Computed values

C7H14Ag2N4S2 [P-1]
functional: r²SCAN+rVV10
energy above the hull (EAH): 166 meV per atom
cohesion energy: 4.17 eV atom⁻¹
ρ: 2.39 g/cm^3

GaSe monolayer contacted by ZrSiTe
functional: r²SCAN+rVV10
ideal work of separation (unrelaxed): 0.237 J/m^2
out-of-plane spacing between the 2D layer and the electrode: 3.64 Å
contact work function: 4.90 eV
change in vacuum level upon adsorption of the 2D material: -0.0358 eV

F7Na3Tl [Cm]
functional: r²SCAN
total spin moment (SOC included): 1.00 μB per formula unit

Al2Ga2P3Sb [R3m], +4.5% shear strain between [0001] and [1-100]
functional: evGW@r²SCAN
calculated energy band gap: 1.3 eV

γ′-trinickel aluminide(110), top layer 2 Ni, then NiAl and, on the other side, top layer NiAl, then 2 Ni
functional: r²SCAN
average surface energy: 2.51 J/m^2
tensile surface stress averaged over both faces and all in-plane directions: 1.6 N/m

NaMo6Cl13 [P-1]
functional: r²SCAN+U+rVV10
shear modulus: 10.3 GPa
Young's modulus: 25.9 GPa
Poisson ratio: 0.26
ρ: 3.70 g/cm^3
K: 17.2 GPa
A_U: 1.2

Al2Ba3Fe2Ga2O12 [P21]
functional: r²SCAN+U shifted to the HSE06 gap
direct absorption onset at α = 1 μm⁻¹: 4.76 eV
calculated excess of the optical onset over the energy gap: 0.02 eV
direct absorption onset at α = 10 μm⁻¹: 5.28 eV
direct optical absorption coefficient α at λ = 589 nm: 0.00 per μm
ideal solar cell efficiency for a 0.5 μm thick absorber with direct absorption only: 0.0 %

copper(II) aluminate [Cm], at 600 K
functional: r²SCAN
κ_lat: 2.7 W/m-K
monoisotopic lattice thermal conductivity: 2.7 W/m-K
lattice thermal conductivity at a crystallite size of 100 nm: 2.5 W/m-K
phonon thermal diffusivity D_ph: 0.67 mm²/s
C_V per unit volume: 4.00 MJ/(m³ K)
heat-capacity-weighted anharmonic phonon linewidth as a percentage of frequency: 4.2

C17H19Co [P21]
functional: r²SCAN+rVV10
energy above the hull (EAH): 171 meV per atom
cohesion energy: 4.87 eV atom⁻¹
ρ: 1.46 g/cm^3

W2MoSiC4 [P3m1], (11-20) surface, 4.7 Å film
functional: HISS+SOC
remark: doubtful: this k-mesh is coarse for a metal
E_vac − E_CBM: 4.4 eV

C18H12Br5Fe2N6S6 [R3]
functional: r²SCAN+rVV10
energy above the hull (EAH): 238 meV per atom
cohesion energy: 4.79 eV atom⁻¹
ρ: 2.31 g/cm^3

Cu2HgSnTe2S2 [Fmm2], holes
functional: r²SCAN + SOC
remark: The undoped crystal's own electrons and holes change the coefficient by 10 μV/K or more up to 10²⁰ per cm³ at 300 K, up to 10²⁰ at 600 K and up to 10²¹ at 900 K, and the second set's often at heavier doping and lower temperature too. Those values, of which some even have their sign reversed, hang on the overlap, and on giving electrons and holes the same relaxation time. r2SCAN can close a real gap. HSE06 gives these bands a gap of 0.23 eV
absolute Seebeck coefficient S(T = 900 K) at doping level N = 1e+18 cm⁻³: -12 uV/K
absolute Seebeck coefficient S(T = 900 K) at doping level N = 1e+19 cm⁻³: -7 uV/K
absolute Seebeck coefficient S(T = 900 K) at doping level N = 1e+20 cm⁻³: 42 uV/K
absolute Seebeck coefficient S(T = 900 K) at doping level N = 1e+21 cm⁻³: 124 uV/K

La2PdZn4Al3 [P-4m2]
functional: r²SCAN
lanthanum electric field gradient (V_zz): -3.46 ×10²¹ V/m²
electric field gradient asymmetry η at the lanthanum nucleus: 0.51
magnitude of the La quadrupole coupling constant: 17.2 MHz
frequency of the uppermost La NQR line: 3.60 MHz
palladium electric field gradient (V_zz): 9.74 ×10²¹ V/m²
electric field gradient asymmetry η at the palladium nucleus: 0.00

Rb2GdF6 [P-62m]
functional: r²SCAN
colour parameter L*: 15
a* (CIELAB colour): 0.00
b* value: -5
CIELAB chroma C*: 5

Cd2Hg2Te5Zn(001) [I-4m2], top layer a half-occupied layer of Hg, then Te and Cd, from the bulk band edges
functional: r²SCAN+rVV10
E_vac − E_VBM: 5.0 eV

KBaVO4 [Pnma]
functional: r²SCAN
remark: has imaginary modes
static dielectric constant: 11

Cu3Ga2Sb [P4/mmm]
functional: LDA
mean atomic volume: 15 A^3/atom

O5Y2Zr [P21/c]
functional: PBE0
calculated energy band gap: 6.3 eV

O7PV3 [R3m]
functional: r²SCAN+U
VB effective density of states at 300 K: 2.5e+20 cm^-3
spacing between the uppermost valence band and the next one of like spin: 0.00 eV
ΔE to VB top of opposite spin: 2.51 eV

bixbyite diindium trioxide
functional: vdW-DF-cx
mean atomic volume: 13 A^3/atom
experimental value: volume = 12.94 Å³/atom (diffraction)

ordered Zr0.5Ti0.5O2 [P21212]
functional: r²SCAN
remark: signs depend on the cell's orientation
electronic EO coefficient r52^el: -0.32 pm/V
electronic EO coefficient r41^el: -0.32 pm/V
electronic EO coefficient r63^el: -0.29 pm/V

CrTiF6 [C2/m]
functional: r²SCAN+U
depth of the other spin channel's band edge below the valence band maximum: 4.30 eV
fully spin-polarised energy range at the bottom of the conduction band: 0.89 eV

HfOs2 [P63/mmc]
functional: r²SCAN
unscreened free-carrier plasma energy ħω_p: 2.99 eV
lowest bare plasma energy over all polarisations: 2.60 eV
ħω of the lowest plasmon: 11.96 eV
absorptance averaged over the solar spectrum in the opaque limit: 35 %
light transmittance τ_v of a 10 nm layer: 14 %
bandwidth of hyperbolic dispersion: 0.00 eV

Na2Cu(SO4)2·6H2O [P21/c]
functional: r²SCAN+U
mean atomic volume: 10 A^3/atom
experimental value: volume = 10.97 Å³/atom (291 K, diffraction)

MoTe2 monolayer/a-Be0.6Sr0.4O interface
functional: r²SCAN with hybrid band edges
remark: a learned potential made the glass; this method failed its lab check
ΔE_c (Be0.6Sr0.4O relative to MoTe2): 3.30 eV
ΔE_v (hole barrier): 1.53 eV

beta′-Mg9Si5, Mg 2p, reference: magnesium, in space group 194
functional: r²SCAN
core-level-to-VBM binding energy difference: 50.02 eV
initial-state core-level shift: 0.15 eV

yttrium sulfofluoride [P63/mmc]
functional: r²SCAN
mean atomic volume: 20 A^3/atom
experimental value: volume = 19.88 Å³/atom (diffraction)

Ta2Si [I4/mcm]
functional: MACE-MPA-0 (machine-learned potential)
lowest zone-centre optic mode frequency (negative when imaginary): 89.27 cm⁻¹

Heusler AlCu2Zr, Al_Cu–Cu_Al double antisite, charge: 0
functional: r²SCAN
formation energy of a close antisite pair: 1.31 eV

ZrS2 [R-3m]
functional: vdW-DF-C09
mean atomic volume: 22 A^3/atom

Hf2Ti2O [P4/mmm], +2% uniaxial strain along [110], other dimensions held
functional: GGA-PBEsol
lowest zone-centre optic mode frequency (negative when imaginary): 126.5 cm⁻¹

cubic Dy2O3, B atom occupying a Dy lattice site, Wyckoff site 8a, (x, y, z) = (0, 0, 0), atomic chemical potentials minimizing the defect formation energy
functional: r²SCAN with HSE06 band edges
formation energy (charge +4, Fermi level at VBM): 0.34 eV
formation energy (charge +3, Fermi level at VBM): 0.94 eV
formation energy (charge +2, Fermi level at VBM): 1.74 eV
formation energy (charge +1, Fermi level at VBM): 1.81 eV
formation energy (charge 0, Fermi level at VBM): 3.13 eV
formation energy (charge -1, Fermi level at VBM): 8.17 eV